Calculated properties

As measured, HfRh3 (Pm-3m) has a = 3.912 Å (experimental value quoted from earlier work). According to B3LYP, HfRh₃ [Pm3̄m] has a lattice constant a of 3.960 Å. At the r2SCAN+U and HSE06 level, FeAlO₃ [Pna2₁] shows a strongest infrared line of 554 cm-1, a strongest infrared line's intensity of 419 km/mol, a total infrared intensity of 4512 km/mol and a highest polar longitudinal frequency of 859 cm-1. At the DFT (r2SCAN) level, Nb4AlGeC2 [P-6m2] shows a states at the Fermi level per eV per atom of its element (Nb 4d) of 0.47, a states at the Fermi level per eV per atom of its element (Al 3p) of 0.088, a states at the Fermi level per eV per atom of its element (Ge 4s) of 0.014, a states at the Fermi level per eV per atom of its element (Ge 4p) of 0.26 and a states at the Fermi level per eV per atom of its element (C 2p) of 0.061. According to DFT (r2SCAN), Y₆O [Pnma] has a density of 4.67 g/cm³, an energy above competing phases of 67 meV/atom, a cohesive energy of 4.79 eV/atom and a states at Fermi level of 0.74 per eV per atom. At the r2SCAN+U+rVV10 level, AgWCl₆ [P1̄] shows a mean Bader basin volume (Ag) of 18.8 Å³, a mean Bader basin volume (W) of 11.7 Å³ and a mean Bader basin volume (Cl) of 26.4 Å³. According to HSE06+SOC, Ge₄SeS₃ [Pm] has a undoped Seebeck coefficient (600 K) of -94 μV/K and a undoped Seebeck coefficient (900 K) of -60 μV/K. At the DFT (r2SCAN) level, CdYPd5AsP [P4mm] shows a density of 9.268 g/cm³, a mean distance to the nearest neighbour of 2.567 Å, a lattice constant a of 4.177 Å, a lattice constant c of 8.619 Å and a mean distance from the Cd site to its 12 nearest neighbours of 2.892 Å. At the r2SCAN+U level, Na₂RaCoV₂O₈ [P3̄] shows a quadrupole coupling size (V) of 1.96 MHz and a highest NQR line (V) of 0.420 MHz. According to r2SCAN+rVV10, MnSbS2Cl [Pnma] has a magnetic moment of 0.0 μB/atom. At the r2SCAN+rVV10 level, C₆H₁₀GdN₃O₁₁P₂ [C2/c] shows a site moments (Gd) of 6.87 μB. According to hybrid DFT (HSE06), Ba24W7O42(SO6) [Fm-3m] has a volume of 17 Å³/atom. According to DFT (r2SCAN), the (100) face of Ca₆Al₇O₁₆F [I4̄2d] (remark: may be polar) has a surface energy of 1.5 J/m2. At the hybrid DFT (HSE06) level, migration of the Sb interstitial in zinc selenide (+3 charge state) (remark: this method missed its lab check) shows a migration barrier (in all three dimensions) of 0.33 eV. At the DFT (r2SCAN) level, Ba₂SrY₂Cu₂PtO₁₀ [C2/m] shows a vibrational free energy (50 K) of 54 meV/atom, a vibrational free energy (100 K) of 52 meV/atom, a vibrational free energy (200 K) of 40 meV/atom, a vibrational free energy (298 K) of 20 meV/atom, a vibrational free energy (600 K) of -81 meV/atom and a vibrational free energy (1000 K) of -271 meV/atom. At the DFT (r2SCAN) level, La₃Au₃As₄ [I4̄3d] shows a formation energy of -1.1 eV/atom. According to r2SCAN+rVV10, Ba₂SbAs₂ [P4/mbm] has a plasma frequency of 2.52 eV, a rms Fermi velocity of 3.60 ×10⁵ m/s, a resistivity times mean free path of 29.3 ×10⁻¹⁶ Ω m², a lowest plasma frequency of 2.19 eV, a highest plasma frequency of 2.67 eV and a resistivity times mean free path along best axis of 27.4 ×10⁻¹⁶ Ω m². According to DFT (r2SCAN), CaInTaO₅ [C2/c] (remark: has imaginary modes) has a most imaginary phonon frequency of -90 cm-1 and a highest phonon frequency of 889 cm-1. According to DFT-PBEsol, BaSrZn₄Bi₄ [Pmmn] (2/2 SL) (remark: doubtful: the k-mesh, or the interpolation on it, may be too coarse) has a density of states within about 0.4 eV of the Fermi level of 0.302 states/eV per atom. According to hybrid DFT (HSE06), PtSe2F [P-1] has a calculated least direct gap of 1.33 eV, a calculated band gap with spin-orbit coupling of 0.64 eV and a calculated least direct gap with spin-orbit coupling of 1.26 eV. According to r2SCAN+rVV10, CuAlGeTe₄ [I4̄] has a shear modulus of 23.8 GPa, a Young's modulus of 59.3 GPa, a Poisson ratio of 0.25, a density of 5.49 g/cm³, a hydrostatic bulk modulus of 39.4 GPa and a universal anisotropy index of 0.66. At the DFT (r2SCAN) level, the (101) surface of Nb5In [P4/mmm] (9.6 Å film) shows a density of states within about 0.2 eV of the Fermi level of 0.754 states/eV per atom. At the r2SCAN+rVV10 level, TiN (001) deposited on BeO (112̄0) (remark: this method failed a lab check: a work of adhesion's change between two substrates) shows a work of separation of 0.47 J/m², a work of adhesion (at most twice the metal's surface energy) of 0.47 J/m² and a contact angle of 137 degrees. According to r2SCAN+rVV10, LiTlZnCl4 [P21/m] has a mean Bader basin volume (Li) of 3.8 Å³, a mean Bader basin volume (Tl) of 30.8 Å³, a mean Bader basin volume (Zn) of 12.0 Å³ and a mean Bader basin volume (Cl) of 30.7 Å³. At the hybrid DFT (HSE06) level, WMoSi₂ [P4mm] shows a density of states within about 0.2 eV of the Fermi level of 0.239 states/eV per atom and a mean Fermi velocity of 4.785 10⁵ m/s.